Calculated properties

When LiSr2TcO6 in I4/m is calculated with DFT-r2SCAN, the net magnetization is 0.00 μB per atom.
When colquiriite-type LiSrAlF<sub>6</sub> is calculated with HSE06+D3, the heat of formation is -3.78 eV atom⁻¹.
We ran r²SCAN+rVV10 on C<sub>17</sub>H<sub>17</sub>BrN<sub>2</sub> in P-1, #2 and found that its minimum C–H interatomic distance is 1.08 Å, its C–C nearest-neighbor distance is 1.38 Å, its minimum C–N interatomic distance is 1.42 Å and its minimum C–Br interatomic distance is 1.91 Å.
When 2H-WS<sub>2</sub> in P6<sub>3</sub>/mmc, #194 is calculated with r²SCAN+rVV10, the energy separation ΔE to the next valence band is 0.63 eV.
We ran DFT-PBEsol on Sr<sub>4</sub>NiCo<sub>3</sub> intermetallic in Pmm2, #25 and found that its net magnetization is 0.30 μB per atom.
When Cu<sub>3</sub>TiCl<sub>2</sub>F<sub>6</sub> in C2/m, #12 is calculated with DFT-HSE06, the calculated E<sub>gap</sub> is 0.11 eV.
We ran DFT-PBEsol on NaAlPH in P63mc (at 10 GPa) and found that its ε<sub>s</sub> is 9.0.
When Zn4OTe3 in P-43m is calculated with DFT-r2SCAN (remark: without LO-TO splitting), the maximum zone-center phonon frequency (no LO-TO splitting) is 334 cm^-1.
When SnSe2 on WSeS is calculated with r²SCAN+rVV10 with HSE06 band edges, the conduction-band offset (top layer minus the bottom layer) is -1.05 eV.
When Mg<sub>2</sub>InPN<sub>4</sub> in Pmn2<sub>1</sub>, #31 is calculated with DFT-r2SCAN, the switching energy barrier ΔE (upper limit) is 352 meV per atom, the ideal polarisation reversal field (upper limit) is 64.7 MV/cm and the excess energy of the non-polar reference phase over the polar crystal is 352 meV per atom.
When AgHgTeCl in Pbam, #55 is calculated with r²SCAN's bands fitted to HSE06's (with spin-orbit coupling), the electronic band gap used (HSE06 hybrid functional, spin-orbit effects included) is 1.66 eV.
We ran DFT-r2SCAN on MnO in Cmc21 and found that its average volume per atom is 12.8 Å3/atom. Measurements on MnO (Fm-3m) find a volume of 10.97 Å³/atom (diffraction).
We ran rVV10 on a N-on-C substitution (next to 5 Ti and 1 V) in titanium vanadium carbide (Ti<sub>2</sub>VC<sub>3</sub>) in I4/mmm, #139 (16.7% N) and found that its near-Fermi-level density of states (DOS, window half-width ≈ 0.4 eV) is 0.411 states/eV per atom.
We ran DFT-r2SCAN on Al3As2Sb in I-4m2 (at 2 GPa) and found that its softest optical mode frequency at q = 0 (negative if unstable) is 75.23 cm^-1, its directionally averaged lattice thermal conductivity κ<sub>L</sub> at 300 K is 48.16 W/mK, its lattice thermal conductivity perpendicular to the c axis at 300 K is 54.90 W/mK and its lattice thermal conductivity (κ<sub>xx</sub> + κ<sub>yy</sub> + κ<sub>zz</sub>)/3 at 300 K with one isotope per element is 48.97 W/mK.
We ran r²SCAN+rVV10 on cesium yttrium zinc telluride (CsYZnTe<sub>3</sub>) in Cmcm, #63 (at 300 K) and found that its lattice thermal conductivity along the a axis within a single 100 nm grain is 1.5 W/mK, its intragranular κ<sub>lat</sub> along the b axis (grain size 100 nm) is 0.44 W/mK and its lattice thermal conductivity along the c axis within a single 100 nm grain is 1.1 W/mK.
When Sr2Zn4GaAl3 in P-4m2 is calculated with DFT-r2SCAN, the mean Bader charge on strontium atoms is 1.34 e, the mean Bader charge on zinc atoms is -0.94 e, the mean Bader charge on gallium atoms is -0.39 e and the mean Bader charge on aluminum atoms is 0.49 e.
We ran HSE06 + SOC on negative charge carriers (e⁻) in bismuth magnesium aluminum oxide (BiMg<sub>2</sub>AlO<sub>6</sub>) in R3, #146 and found that its Seebeck coefficient (1e+18 cm⁻³ doping, 600 K) is -482 μV K⁻¹, its Seebeck coefficient (1e+19 cm⁻³ doping, 600 K) is -287 μV K⁻¹ and its Seebeck coefficient (1e+20 cm⁻³ doping, 600 K) is -118 μV K⁻¹.
When FePt2Ga in I4/mmm is calculated with DFT (LDA), the net magnetization is 0.78 μB per atom.
When RhCu intermetallic in P4/nmm, #129 is calculated with DFT-r2SCAN, the plasma frequency is 4.92 eV, the rms band velocity at the Fermi level is 3.72 ×10⁵ m/s, the resistivity–mean free path product (ρλ) is 8.46 ×10⁻¹⁶ Ω m², the smallest principal plasma frequency is 4.55 eV, the largest intraband plasma frequency is 5.10 eV and the ρλ product along the best axis is 7.88 ×10⁻¹⁶ Ω m².
When a (010) slab of cementite-type Cr<sub>3</sub>C (9.9 Å film) is calculated with DFT-r2SCAN, the calculated E<sub>gap</sub> is 0.00 eV.
We ran DFT-r2SCAN on a complex of a Zr-on-La substitution and a N-on-O substitution in A-La<sub>2</sub>O<sub>3</sub> (remark: the host may rearrange around N_O–Zr_La(+5); N_O–Zr_La(+5) may not be converged) and found that its metastable transition level (+4/+5) above E<sub>v</sub> is 0.76 eV.
When CdSn<sub>4</sub>SeTe<sub>4</sub> in I4mm, #107 is calculated with r²SCAN+rVV10, the near-Fermi-level density of states (DOS, window half-width ≈ 0.2 eV) is 0.096 states/eV per atom.
We ran DFT-r2SCAN on SrRh6SiBi3 in P-6m2 and found that its principal EFG component V<sub>zz</sub> at the Bi site is 24.7 ×10²¹ V/m², its asymmetry parameter of the electric field gradient at Bi is 0.69, its Bi quadrupolar coupling constant C<sub>Q</sub> (absolute value) is 252 MHz and its highest NQR transition frequency for Bi is 40.3 MHz.
When Y3O2(SeO3)2Cl in Pnma (at 300 K) is calculated with DFT-r2SCAN, the wavenumber below which modes carry 50% of the heat in a polycrystal with 100 nm grains is 56 cm^-1 and the wavenumber below which modes carry 90% of the heat in a polycrystal with 100 nm grains is 239 cm^-1.